First-principles data

r2SCAN meta-GGA predicts that PbMgF6 (lead magnesium fluoride) (space group R-3) has a cell volume per atom of 13.7 Å³/atom. Experimentally, it has a volume of 13.88 Å³/atom (diffraction).
HSE06 hybrid DFT gives TlAg3S2 (space group R-3m) a cell volume per atom of 30.9 Å³/atom. When TlAg3S2 (Pbcn) is measured, the volume is 21.01 Å³/atom (diffraction).
r2SCAN+rVV10 gives KBS2 (space group Immm) a cell volume per atom of 22.0 Å³/atom. As measured, KBS2 (R-3c) has a volume of 24.41 Å³/atom (diffraction).
DFT (PBEsol) gives PaOs2IrB2 (protactinium osmium iridium boride) (space group Cmmm) a cell volume per atom of 13.1 Å³/atom.